r2SCAN run on monoclinic Cd2P3Cl (C2/c) finished: ρ_calc = 4.32 g/cc, signed distance to the hull of all other phases (positive above) = 2 meV/atom, cohesive energy = 2.76 eV atom⁻¹
r2SCAN run on Ho2Ge2O7 (Fd-3m) finished: ρ_calc = 8.10 g/cc, signed distance to the hull of all other phases (positive above) = -52 meV/atom
phonons at Γ and the response to a field (r2SCAN+rVV10) run on tetragonal RbBrCl (I4/mmm) finished: static dielectric constant ε_s (AMSET input) = 8.3, effective polar optical phonon energy = 17 meV
r2SCAN run on orthorhombic WOBr3 (Immm) (remark: without LO-TO splitting) finished: top zone-centre optical mode = 449 cm^-1
r2SCAN run on tetragonal BiPd2Dy5 (I4/mcm), H_i defect (remark: 4f moments left out) finished: binding energy of an extra hydrogen atom to the host lattice = 1.09 eV, change in cell volume induced by one extra hydrogen atom = 0.8 Å³, H-induced change in net cell magnetic moment (one atom added) = 0.00 μ_B
r2SCAN+rVV10 run on rhombohedral RhPt2Te4 (R-3m) finished: net magnetic moment μ = 0.0 μB/atom
PBEsol run on LiMoAlSi (P4/nmm) finished: calculated bandgap = 0.0 eV
r2SCAN+rVV10 run on rhombohedral NaSn2As3O12 (R-3) finished: net magnetic moment μ = 0.0 μB/atom
r2SCAN+rVV10 run on monoclinic SnAgTlTe2 (C2/m) finished: ρ_calc = 7.76 g/cc, cohesive energy = 2.99 eV atom⁻¹, Fermi-level density of states = 0.093 per eV per atom
r2SCAN0 run on Ni2In-type SrF2 (P6_3/mmc) finished: mean atomic volume = 14 Å³/atom; vs experimental value: SrF2 (Fm-3m): volume 16.26 Å³/atom (diffraction)
PBE+U run on orthorhombic V2FeMn2O8 (Cmce) finished: maximum site-projected spin moment = 4.570 μ_B
optB86b-vdW run on ScGe2InTe5 (P3m1) (remark: doubtful) finished: DOS near E_F (about ±0.2 eV) = 0.142 states/eV per atom
PBEsol run on tetragonal Ru2NbTi (P4/mmm) finished: K_0 = 245 GPa
r2SCAN+U+rVV10 run on Na3GdMn2O6 (P-1) finished: mean atomic volume = 12 Å³/atom
r2SCAN run on orthorhombic Be2PI (Pna2_1) finished: ion-clamped dielectric constant (r²SCAN) = 6.10
optB88-vdW run on calcite CaCO3 (R-3c) finished: mean atomic volume = 12 Å³/atom; vs experimental value: volume 12.25 Å³/atom (diffraction)
PBEsol run on tetragonal CdAs2 (I4_122), under biaxial strain of -2.4% in the (001) plane finished: strain-induced change in total energy = 5.691 meV/atom, half-trace of the in-plane stress tensor (compression negative) = -1.396 GPa
r2SCAN+U+rVV10 fit to orders, Monte Carlo run on Li3Ni4O7 (R3) finished: T_C (energy-mapping method) = 195 K
r2SCAN run on layered RhLiO2, temperature: 300, grain: 20 finished: phonon thermal conductivity κ_ph in the direction where it is highest, from the Boltzmann equation with r2SCAN at 300 K = 8.78 W/mK, lowest directional κ_L at 300 K (r2SCAN, phonon BTE) = 2.91 W/mK, lattice thermal conductivity anisotropy ratio κ_max/κ_min at 300 K (BTE, r2SCAN) = 3.02, average lattice thermal conductivity κ_L at 300 K without isotope scattering (Boltzmann transport equation, r2SCAN) = 6.85 W/mK, r2SCAN Boltzmann-equation mean phonon linewidth relative to frequency at 300 K = 5.6 %, wave-like tunneling fraction of the lattice thermal conductivity at 300 K from the Boltzmann transport equation with r2SCAN = 5 %
r2SCAN0 run on tetragonal CdB2F8 (I4/m) finished: calculated minimum direct band gap = 9.73 eV, ρ_calc = 3.25 g/cc, signed distance to the hull of all other phases (positive above) = -55 meV/atom
PBE run on NiSbS (P213) finished: ρ_calc = 6.67 g/cc, signed distance to the hull of all other phases (positive above) = -20 meV/atom, cohesive energy = 3.82 eV atom⁻¹, Fermi-level density of states = 0.449 per eV per atom; vs experimental value: density 6.7 g/cm³ (ullmannite)
HSE06 run on trigonal ordered Mg0.8Hg0.2O (P3m1) finished: calculated minimum direct band gap = 3.09 eV
Stillinger-Weber (force field) run on CdZn4SSe4 (Imm2) finished: mean atomic volume = 23 Å³/atom
SevenNet-l3i5+D3(BJ) (machine-learned potential) run on rock-salt SrO finished: speed of sound (longitudinal, polycrystalline) = 5.702 km/s, speed of sound (shear waves, polycrystal) = 3.387 km/s, Debye temperature (elastic) = 432.8 K; vs experimental value: longitudinal speed of sound 5.77 km/s (rock salt, polycrystal), transverse speed of sound 3.43 km/s (300 K, Hill average of single-crystal elastic constants), Debye temperature 438.5 K (rock salt, 296 K, from elastic constants, Hill average of single-crystal elastic constants, ultrasonic pulse)